First-principles data

crystal; symmetry; case; expt.; functional; remark; result
Mg2Ru2SnGe; P4mm; -; -; DFT (r2SCAN); -; "L* (CIELAB colour) 76; a* value 1; CIELAB yellow-blue coordinate b* 10; C*_ab 10"
YHf; P-6m2; -; -; DFT (r2SCAN); -; worst-axis resistivity scaling figure of merit ρ_0 × λ 14.1 ×10⁻¹⁶ Ω m²
ZrNb4; C2/m; -; -; DFT (r2SCAN); -; "C44 25.0 GPa; C55 32.0 GPa; C66 17.8 GPa; C15 5.4 GPa; C25 -13.8 GPa; C35 0.1 GPa"
K3Tl3MnO8; R-3m; -; -; DFT (r2SCAN); -; "E_hull 45 meV atom⁻¹; cohesion energy 3.65 eV per atom; ρ 6.45 g cm⁻³; formation energy per atom including spin-orbit coupling -1.312 eV per atom"
Zr2VSi; P21/m; -; -; DFT (r2SCAN); -; formation energy from the elements -0.44 eV per atom
CoSi (110) (P213) on top of YAlO3 (001) (Pnma); -; -; -; r2SCAN+rVV10; this method failed a lab check: work of separation; work of separation 1.41 J m⁻²
Hf3Co5B2; P4/mbm; -; -; DFT (r2SCAN); -; g(E_F) 0.28 per eV per atom
luzonite-type InGa3P4; -; P-on-Ga antisite, in the growth environment that most promotes this defect; -; r2SCAN with HSE06 band edges; -; "energy of formation for net charge +2 with the electron chemical potential at the VBM 0.00 eV; energy of formation for net charge +1 with the electron chemical potential at the VBM 0.94 eV; energy of formation for net charge 0 with the electron chemical potential at the VBM 2.13 eV; energy of formation for net charge -1 with the electron chemical potential at the VBM 3.80 eV; energy of formation for net charge -2 with the electron chemical potential at the VBM 5.83 eV"
NiAl2Cr3S8; R3m; -; -; DFT (r2SCAN); -; "C11 160 GPa; C12 60.8 GPa; C13 59.8 GPa; C33 178 GPa; C44 47.5 GPa; C14 5.8 GPa"
Ni4Rh; I4/m; -; -; DFT (r2SCAN); -; "unscreened Drude ħω_p 5.45 eV; −Re(ε)/Im(ε) at a wavelength of 633 nm 0.60; solar energy absorption of an opaque layer 27 %; light transmittance τ_v of a 10 nm layer 16 %; hyperbolic bandwidth 0.00 eV; mean ε2 over 800–2500 nm (interband only, no Drude term) 54"
HgMnBr5; P-1; -; -; r2SCAN+U+rVV10; -; "theoretical E_g (direct) 0.56 eV; theoretical E_g^SOC 0.36 eV"
Na2Be4(B2O5)(BO3)2; P1; -; -; PBE+D3; -; mean atomic volume 9.6 Å³/atom
Cu2Al4AsPSe4; C222; -; -; PET-OMAD-S (machine-learned potential); -; formation energy from the elements -0.56 eV per atom
GaP (110) covered by Sm; -; -; -; DFT (r2SCAN); -; interfacial energy -2.55 J m⁻²
Cu4HfZrSe6; Pm; +1.6% uniaxial strain along [010]; -; MN15; -; theoretical band gap 2.76 eV
Pt2ScO6; P-31m; -; -; DFT (r2SCAN); -; mean atomic volume 11.4 Å³/atom
Mg23Al30(01-12) surface; R-3; outermost layer Mg (out of MgAl), subsurface Mg, MgAl and Al; -; DFT (r2SCAN); -; work function 3.72 eV
MgTa2O6; P42/mnm; -3% uniaxial strain along [110]; MgTa2O6 (P42/mnm): optical gap = 4.28 eV (at an unstated temperature, from the absorption edge in transmission, on a single crystal); hybrid DFT (HSE06); -; "theoretical direct band gap 4.642 eV; hole effective mass m_h* harmonically averaged over directions 1.754 m_e; E_strained − E_unstrained 12.63 meV atom⁻¹; uniaxial stress (tension positive) -12.08 GPa"
NaBa4Sb3O12; Im-3m; -; -; DFT (r2SCAN); -; "maximum phonon wavenumber 792 cm-1; zone-center wavenumber ν_LO of the highest longitudinal mode 775 cm-1; arithmetic mean of the phonon frequencies 299 cm-1; Debye temperature from the first moment of the phonon density of states 574 K; maximum phonon gap width Δω_max 70 cm-1; zero-point vibrational energy 55.7 meV atom⁻¹"
Na4PuO4(OH)3·2H2O; P-1; neutral H vacancy, H-rich chemical potentials, position 2i, (x, y, z) = (0.43, 0.15, 0.15); -; DFT (r2SCAN); -; "unrelaxed defect formation energy 2.87 eV; net magnetic moment change Δμ -1 Bohr magnetons"
C14 TiCr2; P63/mmc; -; bulk modulus = 159 GPa (C14); PBEsol, Reuss's bound at 300 K, on the crystal relaxed again in that; -; B_0 208 GPa
CuTaNbTe4; Pm; -; -; DFT (r2SCAN); -; mean ε2 over 800–2500 nm (interband only, no Drude term) 16
In5Ga3Se7S; P1; Cd substituting for Ga (site 2 of 3), 1 in 6; -; HSE06+D3(BJ); -; "theoretical largest eigenvalue gap in the neighborhood of the Fermi level 0.855 eV; theoretical energy of the lowest unoccupied state relative to the highest occupied state 0.000 eV"
PuNi2Si2; I4/mmm; -; -; DFT (r2SCAN); -; "Pu 6d partial density of states at the Fermi level per eV per Pu atom 0.56; Pu 5f partial density of states at the Fermi level per eV per Pu atom 1.70; Ni 3d partial density of states at the Fermi level per eV per Ni atom 0.80; Si 3p partial density of states at the Fermi level per eV per Si atom 0.37"